First-principles data

r²SCAN+rVV10 predicts that the (101) surface of LiSn2Se3 (space group Immm) has a specific surface energy of 0.4 J/m2.

r2SCAN predicts that the Ti 2p core level of PtTi3 (space group Pm-3n) (reference: titanium, in space group 194) has a binding energy with respect to EF of 453.46 eV, a ΔBE of -0.34 eV, an initial-state shift of -0.29 eV and a screening contribution to ΔEB of -0.05 eV.

r2SCAN predicts that Ba2Rh2In3 (space group C2/m) has an occupation n_5p per Ba atom of 5.9, an occupied Ba 5p band center relative to the Fermi level of -13.88 eV, an occupation n_4d per Rh atom of 8.6, an occupied Rh 4d band center relative to the Fermi level of -1.93 eV, an occupation n_5s per In atom of 1.3 and an occupied In 5s band center relative to the Fermi level of -5.68 eV.

r2SCAN gives AcNa2O6Pu (space group P2_1/c) a density of states effective mass for electrons of 11 m₀, a conduction band effective density of states Nc at room temperature of 8.8e+20 cm⁻³, a separation between the lowest conduction band and the next one of the same spin of 0.00 eV, a hole effective mass mh* of 6.6 m₀, a valence band DOS mass of 9.6 m₀ and an effective DOS Nv (T = 300 K) of 7.4e+20 cm⁻³.

PBEsol predicts that BaGa (space group R-3m) (uniaxial strain ε = +1.5% along [11-20]) has a mean atomic volume of 38 Å³ per atom.

r²SCAN+rVV10 with HSE06 band edges gives Te on Sb's site in LaSbS2Br2 (space group P21/c) (site 4e at 0.23 0.05 0.96) a ZPL (h⁺ capture at q = 0) of 1.53 eV, a relaxation energy for hole capture in charge state 0 of 0.83 eV, an average phonon energy ⟨ħω⟩ for hole trapping at a defect of charge 0 of 17 meV, a lower-bound estimate of the Huang–Rhys parameter S for hole trapping in charge state 0 of 49.3, a classical NMP hole-capture barrier (initial charge state 0) of 0.15 eV and a peak photon energy emitted if hole capture by the 0 charge state is radiative of 0.70 eV.

r2SCAN predicts that AlMgSc2 (space group P4/mmm) has a magnitude of the Mg quadrupole coupling constant of 2.87 MHz, a max. NQR freq. (Mg) of 0.861 MHz, a Vzz at the Al nucleus of 0.78 ×10²¹ V/m², an EFG asymmetry parameter η at the Al site of 0.00, a magnitude of the Al quadrupole coupling constant of 2.75 MHz and a max. NQR freq. (Al) of 0.825 MHz.

r²SCAN+rVV10 with HSE06 band edges gives Cu-site Mg in Cu2KNbSe4 (space group Ama2) (Wyckoff position 4a (0, 0, 0.26)) a number of unpaired electrons (q = +1) of 0.00 and a number of unpaired electrons (q = 0) of 1.

r²SCAN+rVV10 predicts that AgCaCl5Tl2 (space group Cmc2_1) has an energy above the ground-state hull of 16 meV atom⁻¹, an E_coh of 3.47 eV per atom, a ρ_calc of 5.01 g/cm³ and a ΔHf (incl. SOC) of -1.582 eV per atom.

HSE06 predicts that the Ti-Sc pair (Ti_Zr–Sc_Zr) in monoclinic zirconia (space group P2_1/c) (remark: the host may rearrange around Sc_Zr–Ti_Zr(+2); the host may rearrange around Sc_Zr(+1); the host may rearrange around Ti_Zr(+2)) has a pair binding energy for Fermi level at the host's own trapped hole's level (isolated defects minus complex) of 0.03 eV.

r2SCAN predicts that Ag4Al3La2Zn (space group P-4m2) has an ε′(633 nm) of -5.1 and an imaginary part of the dielectric constant at a wavelength of 633 nm of 15.

HSE06 gives C10H6N2O2 (space group P-1) a calculated band-gap energy of 2.6 eV.

r2SCAN gives La3AuO6 (space group P2/m) an electron Fröhlich coupling constant of 3.22, an electron-polaron binding energy Eb of 174 meV, an effective mass of the electron polaron of 3.0 m₀ and an effective LO phonon energy ħω_LO of 52 meV.

r2SCAN gives Ca6In5 (space group Immm) a reflectance at 450 nm of 52 %, a reflectance at 550 nm of 48 %, a reflectance at 633 nm of 53 % and a reflectance at 650 nm of 55 %.

r2SCAN predicts that the 119Sn Mössbauer spectrum of UPdSn (space group P63/mmc) has a δ(Sn) relative to CaSnO3 or SnO2 of 1.80 mm/s, a ΔEQ(Sn) of -0.40 mm/s, a Vzz at the Sn nucleus of 4.79 ×10²¹ V/m² and an EFG asymmetry parameter η at the Sn site of 0.15.

r2SCAN gives the (100) surface of PuSi (plutonium monosilicide) (space group Pnma) (outermost layer Pu, subsurface Si) a specific surface energy of 1.5 J/m2.

r2SCAN predicts that δ-Ni2Al3 (space group P-3m1) has a mean atomic volume of 14 Å³ per atom.

HSE06 predicts that MoO4Sr2 (space group I4/mmm) has a formation energy of -2.5 eV per atom.

r2SCAN predicts that InNb3S6 (space group P63/mcm) has an ε′(633 nm) of 15 and an imaginary part of the dielectric constant at a wavelength of 633 nm of 5.1.

HSE06 gives the (001) surface of KPrF4 (space group Pnma) (ending in K over F, from the bulk band edges) (remark: 4f levels left out) a surface ionisation energy of 8.2 eV.

As measured, In2S3 (I41/amd) has a formation enthalpy of -355.8 kJ/mol (298 K). r2SCAN gives In2S3 (space group C2/m) a formation energy of -0.7 eV per atom.

HSE06 predicts that the (100) surface of Hg4ZnSe2Te3 (space group Imm2) (4.4 Å film) has a calculated smallest direct gap of 1.740 eV.

r²SCAN+rVV10 gives BiInSe3 (space group Pnma) a G of 15.5 GPa, an elastic modulus of 40.5 GPa, a negative ratio of transverse to axial strain of 0.31, a ρ_calc of 6.81 g/cm³, a hydrostatic bulk modulus of 35.2 GPa and a universal anisotropy index (5G_V/GR + KV/KR − 6) of 0.80.

r2SCAN gives Ba4In6O13 (space group Iba2) a G of 50.5 GPa, an elastic modulus of 132 GPa, a negative ratio of transverse to axial strain of 0.31, a ρ_calc of 6.61 g/cm³, a hydrostatic bulk modulus of 114 GPa and a universal anisotropy index (5G_V/GR + KV/KR − 6) of 0.13.

When unstrained SnS2 (P-3m1) is measured, the smallest direct gap is 2.88 eV (optical measurement). HSE06+D3(BJ) gives 2H-tin disulfide (space group P-3m1) (+2.4% [11-20] uniaxial strain, lateral dimensions fixed) a calculated smallest direct gap of 2.712 eV, an E_strain of 5.275 meV atom⁻¹ and a uniaxial tensile stress (negative in compression) of 3.220 GPa.

r2SCAN predicts that the (101) surface of Hf4InSn (space group P4/mcc) (d_slab = 6.5 Å) has a work function of 3.8 eV.

PET-OMat-S (machine-learned potential) predicts that Ge2Ni3Pt (space group P4mm) has a bulk modulus of 173 GPa.

r²SCAN+rVV10 and r²SCAN predicts that Rb2Te2 (space group P-62m) (remark: signs depend on the cell's orientation) has a piezoelectric matrix element d11 (strain-charge form) of -1.6 pC/N.

PBEsol gives the (100) surface of MoTa (space group C2/m) (d_slab = 11.9 Å) a work function of 4.0 eV.

r²SCAN+rVV10 gives the (111) surface of Br6GdNa3 (space group P2_1/c) a specific surface energy of 0.3 J/m2.

r2SCAN predicts that B3Ni5 (space group P4/mmm) has a magnetic moment of 0.0 μB/atom.

HSEsol predicts that N-site C (site 8 of 8) in MoN8Ta2W5 (space group P1) (sublattice concentration 1/16) (remark: doubtful: the cell isn't fully relaxed) has a N(E) within ~0.4 eV of EF of 0.265 states/eV per atom.